Simulation summary

[r2SCAN+U] iron vanadium molybdenum oxide (FeVMoO7) in P21/c: max. atomic moment = 3.97 Bohr magnetons, Js = 0.00 T, E(lowest non-FM order) − E(FM) = -4 meV per magnetic atom; vs experiment: FeVMoO7 (P-1): ordered moment = 4 μB (for Fe, at 4 K, by neutron diffraction)
[r2SCAN+rVV10] CoLaNS in P63mc: max. atomic moment = 2.09 Bohr magnetons, Js = 0.00 T, E(lowest non-FM order) − E(FM) = -31 meV per magnetic atom
[r2SCAN+U] LiFeF6 in P42nm (remark: the magnetic order is undecided): max. atomic moment = 2.50 Bohr magnetons, Js = 0.38 T, E(lowest non-FM order) − E(FM) = 0.0 meV per magnetic atom
[r²SCAN] Fe2ThPaN4 in P4/mmm: max. atomic moment = 2.28 Bohr magnetons, Js = 0.00 T, absolute spin polarisation at the Fermi level = 0.0 %, E(lowest non-FM order) − E(FM) = -7 meV per magnetic atom